First-principles data

Al<sub>3</sub>GaO<sub>6</sub> (Cm) was studied in DFT-HSE06, where its calculated minimum direct energy gap equals 5.90 eV, its calculated fundamental gap including spin–orbit effects equals 5.72 eV, its density equals 4.27 g/cm3 and its signed distance to the hull of all other phases (positive above) equals 16 meV per atom. When Al3GaO6 (alloy, R-3c) is measured, the band gap is 7.88 eV (film, XPS energy-loss onset).
Within DFT-HSE06, γ-GaSe is found to have a calculated minimum direct energy gap of 1.85 eV and a calculated fundamental gap including spin–orbit effects of 1.83 eV. Measurements on GaSe (R3m) find a band gap of 2.1 eV (Photoluminescence).
Ba<sub>3</sub>SeO<sub>6</sub> (R-3) was studied in r²SCANh, where its calculated minimum direct energy gap equals 4.56 eV, its calculated fundamental gap including spin–orbit effects equals 4.56 eV, its density equals 6.21 g/cm3 and its signed distance to the hull of all other phases (positive above) equals 6 meV per atom.
GaLiSi<sub>2</sub>As<sub>4</sub> (I-4) was studied in r²SCANh, where its calculated minimum direct energy gap equals 1.74 eV, its calculated fundamental gap including spin–orbit effects equals 1.51 eV, its density equals 4.20 g/cm3 and its signed distance to the hull of all other phases (positive above) equals 15 meV per atom.
Within DFT-HSE06, cristobalite-type PON (I2<sub>1</sub>2<sub>1</sub>2<sub>1</sub>) is found to have a calculated minimum direct energy gap of 7.25 eV.
Within DFT-HSE06, PdNaPS<sub>4</sub> (I4/mcm) is found to have a calculated minimum direct energy gap of 2.54 eV.
CoTaGe (F-43m) was studied in DFT-r2SCAN, where its calculated minimum direct energy gap equals 1.95 eV.
Within DFT-HSE06, BaSn3O4 (P-62c) is found to have a calculated minimum direct energy gap of 2.58 eV, a calculated fundamental gap including spin–orbit effects of 2.57 eV, a density of 5.92 g/cm3 and a signed distance to the hull of all other phases (positive above) of 34 meV per atom.